{"compound": "GaMgAg2S4", "space_group": "I-4, tetragonal", "method": "r2SCAN meta-GGA", "remark": "metallic, and in good metals electrons carry most of the heat", "bulk over shear modulus": 5.14, "longitudinal sound speed [km/s]": 4.40, "transverse sound speed [km/s]": 1.73, "mean sound speed [km/s]": 1.96, "Debye temperature [K]": 207, "minimum lattice thermal conductivity [W/(m K)]": 0.55}
{"compound": "Pt2Ni9Co", "space_group": "P4/mmm, tetragonal", "method": "r2SCAN meta-GGA", "field gradient Vzz (Co) [×10²¹ V/m²]": 4.54, "field gradient's asymmetry (Co)": 0.00, "quadrupole coupling size (Co) [MHz]": 46.1, "highest NQR line (Co) [MHz]": 9.89}
{"compound": "Fe7MnN2", "space_group": "I4/mmm, tetragonal", "method": "DFT (PBEsol)", "remark": "doubtful", "net magnetic moment [μB per atom]": 1.22}
{"compound": "tetragonal HfO2(101)/TlBiS2(0001) heterointerface", "method": "r2SCAN+rVV10 with HSE06 band edges", "valence offset (film less substrate) [eV]": -3.75}
{"compound": "C9H11Cu2N15", "space_group": "P-1, triclinic", "method": "r2SCAN+rVV10", "bulk over shear modulus": 2.58, "longitudinal sound speed [km/s]": 3.93, "transverse sound speed [km/s]": 1.98, "mean sound speed [km/s]": 2.22, "Debye temperature [K]": 304, "minimum lattice thermal conductivity [W/(m K)]": 0.92}
{"compound": "WTa2Se2Te4", "space_group": "P3m1, trigonal", "system": "neutral Ta vacancy (VTa) (site 2 of 2), 36-atom simulation cell", "method": "rVV10", "remark": "doubtful: the cells may differ in a second way, such as a distortion that only some of them made, so their differences needn't come from the stated change", "density of states within about 0.4 eV of the Fermi level [states/eV per atom]": 0.483}
{"compound": "FePtSe", "space_group": "P-3m1", "method": "r2SCAN+D3(BJ)", "volume [Å³ per atom]": 17.9}
{"compound": "Ba4As", "space_group": "Fdd2, orthorhombic", "method": "r2SCAN+rVV10", "net magnetic moment [μB per atom]": 0.19}
{"compound": "Sn2PdRuNb2", "space_group": "I-42d, tetragonal", "system": "(001) face, terminated by Nb2Sn2 over RuPd", "method": "r2SCAN meta-GGA", "work function [eV]": 4.20}
{"compound": "Sr5Si2N6", "space_group": "C2/c, monoclinic", "method": "r2SCAN meta-GGA", "mean Bader basin volume (Sr) [Å³]": 18.3, "mean Bader basin volume (Si) [Å³]": 3.6, "mean Bader basin volume (N) [Å³]": 19.5}
{"compound": "Cu2CoRu", "space_group": "P4/mmm, tetragonal", "system": "(110) face, film 5.3 angstroms in thickness", "method": "PBEsol+DMFT", "largest lasting moment of a d shell in the paramagnet [μB]": 1.726, "largest instantaneous moment of a d shell [μB]": 1.889}
{"compound": "VCuO4", "space_group": "Imma, orthorhombic", "system": "hole-type charge carriers", "method": "r2SCAN + SOC", "remark": "The undoped crystal's own electrons and holes change the coefficient by 10 μV/K or more up to 10¹⁹ per cm³ at 600 K and up to 10²⁰ at 900 K, and the second set's often at heavier doping and lower temperature too. Those values hang on the gap, and on giving electrons and holes the same relaxation time. r2SCAN usually makes a gap too narrow. HSE06 gives these bands a gap of 1.88 eV", "highest power factor over relaxation time (300 K) [×10¹⁰ W/(m K² s)]": 15, "highest power factor over relaxation time (600 K) [×10¹⁰ W/(m K² s)]": 31, "highest power factor over relaxation time (900 K) [×10¹⁰ W/(m K² s)]": 43}
{"compound": "CdSe0.371S0.629", "space_group": "F-43m", "system": "random alloy", "method": "HSE06 hybrid DFT", "calculated band gap with spin-orbit coupling [eV]": 1.81, "calculated gap bowing [eV]": 0.19}
{"compound": "ZnAu2Ni", "space_group": "P4/mmm, tetragonal", "method": "AM05", "formation energy [eV per atom]": -0.16}
{"compound": "NiSr2O3Cl", "space_group": "P4/nmm, tetragonal", "method": "HSE06 hybrid DFT", "remark": "doubtful: it includes the strain energy of another functional's geometry", "formation energy [eV per atom]": -2.18}
{"compound": "NiVSrAs2", "space_group": "I-4m2, tetragonal", "system": "neutral Ni vacancy (Vac_{Ni}), 25-atom simulation cell", "method": "r2SCAN meta-GGA", "mean outward shift of the defect site's first shell of neighbours [Å]": 0.044, "largest shift of a host atom [Å]": 0.044}
{"compound": "Ga4Pd3IrLa2", "space_group": "P-4m2, tetragonal", "method": "r2SCAN meta-GGA", "states at the Fermi level [per eV per atom]": 0.64}
{"compound": "TiSc2CaO6", "space_group": "R3, rhombohedral", "method": "r2SCAN meta-GGA", "mean phonon frequency (Ca) [cm-1]": 234, "mean phonon frequency (Sc) [cm-1]": 282, "mean phonon frequency (Ti) [cm-1]": 306, "mean phonon frequency (O) [cm-1]": 421}
{"compound": "IrTa4C2", "space_group": "Cmcm, orthorhombic", "method": "r2SCAN meta-GGA", "field gradient Vzz (C) [×10²¹ V/m²]": -0.30}
{"compound": "hcp Au", "space_group": "P63/mmc, hexagonal", "method": "SevenNet-0 (machine-learned potential)", "volume [Å³ per atom]": 18.2, "observed": "volume = 17.77 Å³/atom (diffraction)"}
{"compound": "Lu5Si3", "space_group": "P63/mcm", "method": "r2SCAN meta-GGA", "states at the Fermi level [per eV per atom]": 0.46}
{"compound": "TiHf7O16", "space_group": "P1, triclinic", "system": "O-site F (FO), position 1a, x/a = 0.35, y/b = 0.71, z/c = 0.39", "method": "HSE06 hybrid DFT", "remark": "further charges may be stable", "transition level above valence band (+1/0) [eV]": 3.51, "transition level below conduction band (+1/0) [eV]": 1.24}
{"compound": "3R-CuYO2", "system": "under biaxial strain of +1.6% in the (0001) plane", "method": "B3LYP", "calculated band gap [eV]": 4.41, "observed": "unstrained CuYO2 (phase not stated): optical gap = 3.5 eV"}
{"compound": "SrSb2S4", "space_group": "Cc, monoclinic", "method": "r2SCAN+rVV10", "energy above hull [meV/atom]": 69, "cohesive energy [eV/atom]": 3.73, "density [g/cm³]": 4.27, "formation energy with spin-orbit coupling [eV/atom]": -0.890}